First-principles data

When Ni4MnZr (F-43m) is calculated with r2SCAN, from the Fermi surface, the directionally averaged Drude plasma energy is 3.25 eV.
We ran r2SCAN+D4, from the Fermi surface on trigonal IrTe2 and found that its directionally averaged Drude plasma energy is 4.99 eV. In the lab, it shows a plasma energy of 4.84 eV (roughly, in the basal plane, at 300 K, by optical reflectance, on a single crystal).
When Ru3W (P6_3/mmc) is calculated with r2SCAN, from the Fermi surface, the directionally averaged Drude plasma energy is 5.35 eV.
When BiGeTe2 (R-3m) is calculated with r2SCAN+rVV10, from the Fermi surface, the directionally averaged Drude plasma energy is 7.61 eV.
We ran r2SCAN, from the Fermi surface on ZrNbB2 (Amm2) and found that its directionally averaged Drude plasma energy is 4.62 eV.
We ran r2SCAN, from the Fermi surface on Ti2GeN (P6_3/mmc) and found that its directionally averaged Drude plasma energy is 5.24 eV.
We ran r2SCAN, from the Fermi surface on Ru2Mg3 (P4_132) and found that its directionally averaged Drude plasma energy is 2.13 eV.
We ran r2SCAN, from the Fermi surface on ScSe (P6_3/mmc) and found that its directionally averaged Drude plasma energy is 3.63 eV.
When LuB4 (P4/mbm) is calculated with r2SCAN, from the Fermi surface, the directionally averaged Drude plasma energy is 3.47 eV.
We ran r2SCAN+rVV10, from the Fermi surface on GaRu3Sc4 (R-3m) and found that its directionally averaged Drude plasma energy is 3.89 eV.
When NiAs-type TiSb is calculated with r2SCAN, from the Fermi surface, the directionally averaged Drude plasma energy is 2.10 eV.
When NdLiTe5Se (Pmmn) is calculated with r2SCAN, from the Fermi surface, the directionally averaged Drude plasma energy is 7.31 eV.
When Li5Te4I (I4/mmm) is calculated with r2SCAN+rVV10, from the Fermi surface, the directionally averaged Drude plasma energy is 3.54 eV.